Computed values

At the HSE06 level, Si(CN2)2 (space group P-4n2) shows a theoretical band gap of 5.73 eV. According to HSE06, Tl4SiO4 (space group I41/a) has a theoretical band gap of 3.40 eV. At the r2SCAN level, fluorite CeO2 (+1.5% biaxial strain in the (001) plane, other dimensions held) shows a theoretical band gap of 2.03 eV. Experimentally, unstrained CeO2 (fluorite, Fm-3m) has a band gap of 3.23 eV (diffuse reflectance). At the LDA level, a nanosheet of Zr3SSe5 (on the lattice of Pt3SSe5) shows a theoretical band gap of 0.15 eV. At the r2SCAN level, ThTiGe3 (space group P63/mmc) shows a theoretical band gap of 0.00 eV. At the HSE06 level, SrO (space group P63/mmc) shows a theoretical band gap of 4.67 eV. In the lab, SrO (Fm-3m) shows a band gap of 5.8 eV. At the LDA (VWN) level, GaBAs2 (space group P-4m2) (+1.2% biaxial strain in the (001) plane) shows a theoretical band gap of 0.57 eV. According to PBE, MgIn2Se4 (space group R-3m) has a theoretical band gap of 0.39 eV. At the r2SCAN level, MgS (space group Pm-3m) shows a theoretical band gap of 0.00 eV. According to rev-vdW-DF2, the LiPdGa2 (110) surface (space group Fm-3m) (4.4 Å film) has a theoretical band gap of 0.00 eV. According to r2SCAN+U+rVV10, MnTiBr5 (space group C2221) has a theoretical band gap of 1.31 eV. According to HSE06, RbAl(SeO4)2 (space group C2/m) has a theoretical band gap of 5.59 eV.